1. Ca4Au5In (P4/mmm, tetragonal): GGA-PBEsol volume per atom 22.1 Å^3/atom
2. Li4NCl (R-3m, rhombohedral), under biaxial strain of -0.5% in the (0001) plane: DFT-LDA volume per atom 11.8 Å^3/atom
3. K2MgZnSTe2 (Cm, monoclinic): GGA-PBEsol volume per atom 30.1 Å^3/atom
4. La3Hg2Sn4 (C2/m, monoclinic): HSE volume per atom 29.3 Å^3/atom
5. 1T-niobium ditelluride, -1.5% strain applied along the [1-100] axis: vdW-DF-cx volume per atom 25.6 Å^3/atom; vs lab value: unstrained NbTe2 (C2/m): volume 26.20 Å³/atom (diffraction)
6. Na2SiMoN4 (I-4, tetragonal): PET-OMat-S (machine-learned potential) volume per atom 13.8 Å^3/atom
7. Ag2MgSiTe4 (I-42m, tetragonal): GGA-PBEsol volume per atom 30.4 Å^3/atom
8. Co2C (Pnnm), -2.25% biaxial strain in the (001) plane: WC volume per atom 8.7 Å^3/atom; vs lab value: unstrained Co2C (Pnnm): volume 9.38 Å³/atom (diffraction)
9. Zr3ScV4Ge4 (I4mm, tetragonal): r2SCAN+D3(BJ)-ATM volume per atom 16.7 Å^3/atom
10. Na2NpCl5 (Cmcm): r2SCAN+rVV10 volume per atom 30.5 Å^3/atom
11. Sc3Co2Ga4 (C2/m, monoclinic): r²SCAN volume per atom 16.9 Å^3/atom
12. Ga2In2PAs3 (Pmm2, orthorhombic): GGA-PBEsol volume per atom 24.6 Å^3/atom
13. CdSnAsSb (I212121, orthorhombic): r²SCAN volume per atom 31.6 Å^3/atom
14. tetragonal STO: r²SCAN volume per atom 11.9 Å^3/atom; vs lab value: volume 11.84 Å³/atom (diffraction)
15. SrEr2S4 (Pnma, orthorhombic): r²SCAN volume per atom 24.0 Å^3/atom
16. Tl2Au4S3 (Pmmn, orthorhombic): r²SCAN volume per atom 24.6 Å^3/atom; vs lab value: volume 23.30 Å³/atom (diffraction)
17. La2Mn2O5 (Pbam, orthorhombic): MACE-MPA-0 (machine-learned potential) (remark: doubtful: it relaxed to a cell whose proportions differ from the given one's by over 8%) volume per atom 15.4 Å^3/atom
18. GeSi3 (C2/m): r²SCAN volume per atom 20.7 Å^3/atom
19. Zr2TaIn (P4/mmm): GGA-PBEsol volume per atom 20.6 Å^3/atom
20. KNaRuCl6 (P-31c, trigonal): r2SCAN+rVV10 volume per atom 27.4 Å^3/atom
21. Hf2CrSi2 (P4/mbm, tetragonal): r²SCAN volume per atom 16.4 Å^3/atom
22. Ag2In (Immm, orthorhombic): PET-OMat-S (machine-learned potential) volume per atom 19.7 Å^3/atom
23. SrMgAg5 (I-4m2, tetragonal): r2SCAN+D4 volume per atom 20.4 Å^3/atom
24. La4FeBi2 (I4/mmm, tetragonal): r2SCAN+rVV10 volume per atom 31.3 Å^3/atom
25. C9H13NO3S2 (Pmn21): r2SCAN+rVV10 volume per atom 9.2 Å^3/atom
26. TlLaF4 (Pnma): HSE volume per atom 17.4 Å^3/atom
27. LT-zirconium molybdate, -2% strain applied along the [001] axis: r²SCAN volume per atom 18.0 Å^3/atom; vs lab value: unstrained ZrMo2O8 (Pmn21): volume 17.87 Å³/atom (diffraction)
28. La3In4 (Cmcm, orthorhombic): r²SCAN volume per atom 31.0 Å^3/atom
29. AlN (F-43m), -1.5% uniaxial strain along [111]: PBEsol+D3(BJ) volume per atom 10.3 Å^3/atom; vs lab value: unstrained AlN (P63mc): volume 10.43 Å³/atom (diffraction)
30. NbAu2 (P6/mmm, hexagonal), under an applied pressure of 12 GPa: r²SCAN volume per atom 16.3 Å^3/atom; vs lab value: NbAu2 (P6/mmm) at ambient pressure: volume 16.69 Å³/atom (diffraction)
31. Ba5Bi3F (I4/mcm, tetragonal): r2SCAN+rVV10 volume per atom 39.2 Å^3/atom
32. CaAu2Sn7 (I4/mmm): SevenNet-l3i5 (machine-learned potential) volume per atom 26.8 Å^3/atom